First-principles data

At the HSE06 hybrid DFT level, rhombohedral WPtTe4 in R-3m (remark: doubtful: it includes the strain energy of another functional's geometry) shows a formation energy of -0.11 eV per atom.

According to HSE06 hybrid DFT, aluminate sodalite WAl6Ca4O16 in I-43m has a formation energy of -3.03 eV per atom.

Experiment gives RhHf (Pm-3m) a formation enthalpy of -191.6 kJ/mol (experimental value quoted from Topor and Kleppa). According to SCAN, CsCl-type RhHf has a formation energy of -0.94 eV per atom.

At the SCAN level, cubic ZnHgRb2F6 in Fm-3m (remark: doubtful: it includes the strain energy of another functional's geometry) shows a formation energy of -2.48 eV per atom.

At the LAK level, rhombohedral Ga3InAs2Sb2 in R3m (remark: doubtful: it includes the strain energy of another functional's geometry) shows a formation energy of -0.34 eV per atom.

According to r²SCAN+rVV10, monoclinic CeSe2S in P2_1/m has a formation energy of -1.50 eV per atom.

At the PET-OMat-S (machine-learned potential) level, Co2Ni2Ge3Si5 in Cm shows a formation energy of -0.29 eV per atom.

In experiments on WCl6 (R-3), the formation enthalpy is -602.5 kJ/mol (298 K). At the r²SCANh level, α-tungsten hexachloride shows a formation energy of -1.02 eV per atom.